{"formula": "orthorhombic BSiV", "sg": "Cmcm", "xc": "r²SCAN", "rigidity modulus [GPa]": 204, "elastic modulus (E) [GPa]": 476}
{"formula": "tetragonal Ge4Mo3Si2", "sg": "I4/mmm", "xc": "r²SCAN", "ΔE_f [eV per atom]": -0.2}
{"formula": "tetragonal O6Pb2TiZr", "sg": "P4mm", "xc": "GW (G0W0@PBE)", "calculated direct gap E_g,dir [eV]": 3.250}
{"formula": "4H diamond (C)", "sg": "P63/mmc", "xc": "LDA", "VRH shear modulus G [GPa]": 553.1, "polycrystalline Young's modulus (Hill) [GPa]": 1187, "elastic constant C11 [GPa]": 1242, "elastic constant C12 [GPa]": 107.3, "elastic constant C13 [GPa]": 37.83, "measured": "C (Fd-3m): Young's modulus = 1140 GPa (single crystal, GHz ultrasonic interferometry); C (diamond, Fd-3m): shear modulus = 535 GPa (Voigt-Reuss-Hill average)"}